We ran r²SCAN+rVV10 on demicheleite-(Br) (BiSBr) and found that its E_hull is 0.0 meV per atom, its cohesive energy per atom is 3.02 eV per atom, its density is 6.50 g/cm³ and its ΔHf (incl. SOC) is -0.551 eV per atom. In the lab, it shows a density of 6.83 g/cm³ (298 K, X-ray) and a formation enthalpy of -168.2 kJ/mol, or -0.5811 eV/atom (powder, 298 K, decomposition pressure measurements).